Simulation summary

| Compound | Space group | System | experimental value | Functional | Remark | Result |
|---|---|---|---|---|---|---|
| monoclinic Ag2 O7 Ru2 | No. 12 | - | - | r2SCAN | - | phonon band centre 322 cm-1; Debye characteristic temperature from the first moment of the phonon spectrum 617 K; widest gap in the phonon density of states 163 cm-1; energy of zero-point lattice vibrations 59.8 meV/atom; heat capacity per unit mass at constant volume and 298 K 0.408 J g⁻¹ K⁻¹ |
| rhombohedral Bi1 Sb3 Te6(0001) | No. 160 | terminated by Te over Sb, Te, Sb, Te, Te and Bi, from the bulk band edges | - | HSE06 | - | surface ionization energy 4.9 eV |
| tetragonal Mg1 N4 W1 Zn2 | No. 121 | - | - | r2SCAN | - | mean vibrational wavenumber of the Mg sublattice 316 cm-1; mean vibrational wavenumber of the Zn sublattice 174 cm-1; mean vibrational wavenumber of the W sublattice 200 cm-1; mean vibrational wavenumber of the N sublattice 556 cm-1 |
| tetragonal Cd4 Na3 S8 V1 | No. 81 | - | - | r2SCAN | - | incompressibility 34 GPa |
| tetragonal Ag5 Cu1 F8 | No. 82 | - | - | r2SCAN | without LO-TO splitting | top zone-centre optical mode 438 cm-1 |
| TaRhCoZn | I-4m2 | at 10 GPa | - | r2SCAN | - | relative volume variation -3.893 % |
| tetragonal Ir2 Sr1 Ta2 | No. 139 | - | - | r2SCAN | - | single-crystal elastic constant C11 255 GPa; single-crystal elastic constant C12 120 GPa; single-crystal elastic constant C13 96.3 GPa; single-crystal elastic constant C33 173 GPa; single-crystal elastic constant C44 53.7 GPa; single-crystal elastic constant C66 77.0 GPa |
| triclinic Hf7 O16 Zr1 | No. 2 | electron transport | - | r2SCAN with spin–orbit coupling | - | thermopower S with 1e+18 carriers/cm³ at 600 K -675 μV K⁻¹; thermopower S with 1e+19 carriers/cm³ at 600 K -477 μV K⁻¹; thermopower S with 1e+20 carriers/cm³ at 600 K -281 μV K⁻¹; thermopower S with 1e+21 carriers/cm³ at 600 K -99 μV K⁻¹ |
| trigonal Ca1 O6 Te1 Ti1 | No. 149 | hole transport | - | r2SCAN with spin–orbit coupling | The holes are so heavy that they may hop rather than move in bands, which the calculation assumes | largest ratio of power factor to scattering time at 300 K 15 ×10¹⁰ W/(m K² s); largest ratio of power factor to scattering time at 600 K 19 ×10¹⁰ W/(m K² s); largest ratio of power factor to scattering time at 900 K 19 ×10¹⁰ W/(m K² s) |
| tetragonal Al1 Cu4 Ga3 Sc2 | No. 115 | - | - | r2SCAN | - | density of electronic states at εF 0.48 per eV per atom |
| triclinic C6H13Cl2CoN5O4 | No. 2 | - | - | HSE06 | - | calculated band gap Eg 3.0 eV |
| tetragonal Mg2 Pt9 Sn1 | No. 123 | tin-119 Mössbauer spectra | - | r2SCAN | - | tin isomer shift referenced to SnO2 or CaSnO3 1.51 mm/s; ΔEQ(Sn) -0.19 mm/s; principal component of the electric field gradient at the tin site 2.26 ×10²¹ V/m²; (Vxx − Vyy)/Vzz at the Sn site 0.00 |
| Co2RuIr | I-4m2 | - | - | r2SCAN with spin–orbit coupling | - | magnetic anisotropy constant K -7.26 MJ/m³; magnetocrystalline anisotropy (MCA) -1.1 meV per magnetic atom; net spin magnetization 0.95 T |
| tetragonal Co2 La1 Ti2 | No. 139 | - | - | r2SCAN | - | optical reflectivity R at 450 nm 58 %; optical reflectivity R at 550 nm 58 %; optical reflectivity R at 633 nm 57 %; optical reflectivity R at 650 nm 57 % |
| hexagonal scandium disilicide | No. 191 | - | - | LDA | without LO-TO splitting | top zone-centre optical mode 466 cm-1 |
| YAM (YAM) | - | - | - | r2SCAN | - | single-crystal elastic constant C46 3.6 GPa |
| tetragonal Al3 Mo1 Pt12 | No. 123 | - | - | r2SCAN | - | (Vxx − Vyy)/Vzz at the Mo site 0.00 |
| triclinic Cu1 Ho2 O14 S2 Te2(001) | No. 2 | terminated by Ho over O, from the bulk band edges | - | r2SCAN | 4f levels left out | surface ionization energy 6.7 eV |
| cubic Co4 Pd1 Pt1 | No. 216 | - | - | HSE06 | doubtful: the run may have ended in a false, metastable or unconverged electronic or spin state | D(E) averaged from about 0.4 eV below to about 0.4 eV above EF 0.325 states/eV per atom; spin polarisation near the Fermi level -27.63 %; ω_max(Γ) of the simulation cell 431.1 cm-1; largest atomic spin magnetic moment 2.182 Bohr magnetons |
| pseudobrookite-type Sc2TiO5 | - | temperature: 900, bands: hse06, carriers: holes, doping: 19 | - | phonons at Γ and the response to a field (r2SCAN+U) | - | static dielectric constant εs (AMSET input) 20.1; effective polar optical phonon energy ħω_po 84 meV |
| hexagonal Fe6 Ge2 Si1(10-10) | No. 189 | 16.7 Å thin film | - | HSEsol | - | calculated band gap Eg 0.0 eV |
| monoclinic Ga2 In7 Sn2 | No. 12 | - | - | r2SCAN | - | unscreened Drude plasma energy 7.54 eV; minimum unscreened plasma energy over polarizations 6.57 eV; lowest plasmon energy 11.78 eV; plasmonic quality factor −ε1/ε2 at 633 nm 2.1; solar energy absorption of an opaque layer 12 %; light transmittance τv of a 10 nm layer 13 % |
| tetragonal In1 P1 S4 | No. 82 | - | volume 23.87 Å³/atom (diffraction) | r2SCAN | - | volume per atom 25 Å^3/atom |
| 1T-hafnium diselenide | No. 164 | -1% strain applied along the [0001] axis | - | r2SCAN+D3(BJ) | - | volume per atom 25 Å^3/atom |
| monoclinic Cu1 Na4 O6 Te1 | No. 15 | - | - | r2SCAN | - | E_hull 0.0 meV/atom; cohesive energy per atom 3.86 eV per atom; volumetric mass density 4.45 g/cm³; formation energy per atom including spin-orbit coupling -1.557 eV per atom |
| hexagonal N3 Ti4 Zn1 | No. 194 | - | - | r2SCAN | - | total magnetic moment per atom 0.0 μB per atom |
| rhombohedral Ir1 Pt2 Sn4 | No. 166 | - | - | r2SCAN | - | Ir 5d PDOS at EF (states/eV/Ir atom) 0.45; Pt 5d PDOS at EF (states/eV/Pt atom) 0.22; Sn 5s PDOS at EF (states/eV/Sn atom) 0.068; Sn 5p PDOS at EF (states/eV/Sn atom) 0.24 |
| tetragonal Pd4 Pt5 Sc4 | No. 87 | - | - | r2SCAN | - | ε1 at 633 nm 1.8; imaginary part of the relative permittivity at 633 nm 22 |
| rhombohedral Al1 Cu2 O4 Sc1 | No. 166 | (2+2) SL | - | r2SCAN | - | median energy of optical excitations 5.768 eV |
| orthorhombic O6 Rb1 Ta1 U1 | No. 74 | - | - | r2SCAN | - | principal component of the electric field gradient at the rubidium site -0.89 ×10²¹ V/m²; (Vxx − Vyy)/Vzz at the Rb site 0.39; magnitude of e²qQ/h at the Rb site 2.86 MHz; highest-frequency Rb NQR line 1.47 MHz; principal component of the electric field gradient at the uranium site 6.73 ×10²¹ V/m²; (Vxx − Vyy)/Vzz at the U site 0.71 |
| Li3Sr3Cd | Imm2 | - | - | r2SCAN | - | rms group velocity of electrons at the Fermi energy 4.93 10⁵ m/s; unscreened plasma frequency along a 3.17 eV; plasma frequency along the b axis 3.79 eV; c-axis plasma frequency 3.45 eV |
| HfV3Ru4 | P4/mmm | - | - | MACE-MPA-0 (machine-learned potential) | - | lowest q = 0 optical phonon frequency ν_opt (minus sign if imaginary) 88.17 cm-1 |